Calculated properties

Formula & Space group & System & Method & Remark & Result & measured \\
\hline
Ca2Ni3Ge & R-3m & - & r2SCAN & - & plasma frequency 4.29 eV; square root of the mean-square Fermi velocity 4.50 ×10⁵ m/s; ρ0λ product 12.9 ×10⁻¹⁶ Ω m²; ħω_p,min 3.48 eV; maximum plasma frequency 5.56 eV; resistivity × MFP along the best axis 8.36 ×10⁻¹⁶ Ω m² & - \\
ReSSe & P3m1, No. 156 & - & rVV10 & - & K0 37 GPa & - \\
BaSr2IrO6 & P21/c & - & r2SCAN & - & ΔE_hull 89 meV per atom; cohesive energy of the solid 5.20 eV atom⁻¹; density ρ 6.38 g/cm³; formation energy with SOC -2.228 eV atom⁻¹ & - \\
C28H40N4O4 & P-1, No. 2 & - & r2SCAN+rVV10 & - & n(C 2p) per atom summed over filled states 2.8; occupied C 2p band center relative to the valence band maximum -4.64 eV; n(H 1s) per atom summed over filled states 0.7; occupied H 1s band center relative to the valence band maximum -5.06 eV; n(O 2p) per atom summed over filled states 4.7; occupied O 2p band center relative to the valence band maximum -2.49 eV & - \\
CsCl-type YAg(110) on cubic TiRu(110) & - & - & r2SCAN+rVV10 & - & ideal work of separation (W_sep) 3.26 J/m2; smallest cross-interface atomic separation 2.84 Å; ΔΦ (YAg relative to TiRu) -1.16 eV & - \\
Pd3Bi2Sb & Cmcm, No. 63 & - & r2SCAN & - & magnitude of the Sb quadrupole coupling constant 42.5 MHz; highest Sb NQR frequency 12.6 MHz & - \\
K2AmF7 & C2/c & - & r2SCAN & - & ΔE_hull 18 meV per atom; cohesive energy of the solid 4.13 eV atom⁻¹; density ρ 5.09 g/cm³; formation energy with SOC -3.185 eV atom⁻¹ & - \\
ZnMnCl6 & P-31m, No. 162 & - & r2SCAN+U+rVV10 & - & net magnetic moment μ 0.00 μB per atom & - \\
HgAl2S4 & Fd-3m & - & r2SCAN & - & electron polaron coupling constant α 0.573; electron polaron binding energy Ep 22 meV; polaronic electron mass 0.17 mₑ; hole–LO-phonon Fröhlich coupling αh 1.50; E_bind of the hole polaron 59 meV; average LO phonon energy 39 meV & - \\
Na2GaF5 & Cmcm, No. 63 & - & r2SCAN & - & n(Ga 4s) per atom summed over filled states 0.4; occupied Ga 4s band center relative to the valence band maximum -4.65 eV; n(Ga 4p) per atom summed over filled states 0.6; occupied Ga 4p band center relative to the valence band maximum -2.54 eV; n(F 2p) per atom summed over filled states 5.7; occupied F 2p band center relative to the valence band maximum -1.15 eV & - \\
CeRuB2 & Pnma, No. 62 & - & r2SCAN & - & n(B 2p) per atom summed over filled states 2.3; occupied B 2p band center relative to the Fermi level -4.00 eV & - \\
YBiSe3 & P2_1/m, No. 11 & - & r2SCAN+rVV10 & - & upper limit of the phonon spectrum 237 cm-1; zone-center wavenumber νLO of the highest longitudinal mode 237 cm-1; ⟨ωph⟩ 120 cm-1; Debye characteristic temperature from the first moment of the phonon spectrum 230 K; largest frequency gap in the phonon band structure 0 cm-1; energy of zero-point lattice vibrations 22.3 meV per atom & - \\
dicopper antimonide & P4/nmm, No. 129 & - & BEEF-vdW, with its ensemble's spread & - & formation energy per atom 0.04 eV atom⁻¹ & formation enthalpy = -12 kJ/mol (thermochemical compilation) \\
Ni4CuAgIn6 & P2/m, No. 10 & +2.4% uniaxial strain along [100], other dimensions held & r2SCAN & - & mean NN distance 2.664 Å; shortest bond length from In to its first coordination sphere 2.643 Å; longest In–neighbour distance in the first coordination sphere 3.254 Å & - \\
NdAl2Ge2 & P-3m1 & - & vdW-DF-cx & - & density ρ 5.32 g/cm³; ΔE vs. competing phases -8 meV per atom; DOS at the Fermi level 0.33 per eV per atom & - \\
Li5WO5 & C2/m, No. 12 & - & r2SCAN+U & - & ΔE_hull 43 meV per atom; density ρ 4.71 g/cm³ & - \\
ZrWMo14 & Cmmm, No. 65 & - & r2SCAN & - & plasma frequency 7.21 eV; square root of the mean-square Fermi velocity 8.02 ×10⁵ m/s; ρ0λ product 8.06 ×10⁻¹⁶ Ω m²; ħω_p,min 6.67 eV; maximum plasma frequency 7.48 eV; resistivity × MFP along the best axis 7.56 ×10⁻¹⁶ Ω m² & - \\
Hf2NbGe2 & P4/mbm, No. 127 & - & SevenNet-l3i5 (machine-learned potential) & - & cell volume per atom 18.4 Å^3/atom & - \\
RhPdSn4 & P4/mmm & - & r2SCAN & - & elastic stiffness constant C11 144 GPa; elastic stiffness constant C12 79.3 GPa; elastic stiffness constant C13 78.0 GPa; elastic stiffness constant C33 139 GPa; elastic stiffness constant C44 33.8 GPa; elastic stiffness constant C66 31.1 GPa & - \\
SnGeBi2S5 & R3m, No. 160 & - & rVV10 & without LO-TO splitting & highest Γ-point phonon frequency 257 cm-1 & - \\
InGaBi2 & P4/nmm, No. 129 & (001) surface plane & r2SCAN+rVV10 & - & E_surf 0.30 J/m2 & - \\
Pt2CuZn & I4/mmm, No. 139 & - & PBEsol & - & electronic density of states near the Fermi level (within about 0.4 eV) 0.438 states/eV per atom & - \\
Pb3ZrF10 & Cmcm, No. 63 & - & r2SCAN & - & cell volume per atom 14.4 Å^3/atom & volume = 14.49 Å³/atom (diffraction) \\
Mg4Se3Te & Cm, No. 8 & - & PBEsol & - & lowest optical-branch frequency at the BZ center (negative for an imaginary mode) 44.52 cm-1; average high-frequency dielectric constant 5.030; long-wavelength index of refraction (isotropic average) 2.243 & - \\